{"formula": "hexagonal zinc monoselenide", "xc": "DFT (r2SCAN)", "volume [Å³/atom]": 22.7, "expt.": "volume = 22.39 Å³/atom (diffraction)"}
{"formula": "Ca3F12Na2V2", "sg": "Cm", "xc": "r2SCAN+U", "volume [Å³/atom]": 13.8}
{"formula": "hexagonal ReB2", "sg": "P63/mmc", "xc": "DFT-PBE", "volume [Å³/atom]": 9.2, "expt.": "volume = 9.08 Å³/atom (diffraction)"}
{"formula": "Zn4Se3S", "sg": "P-43m", "xc": "DFT-PBE", "volume [Å³/atom]": 22.7}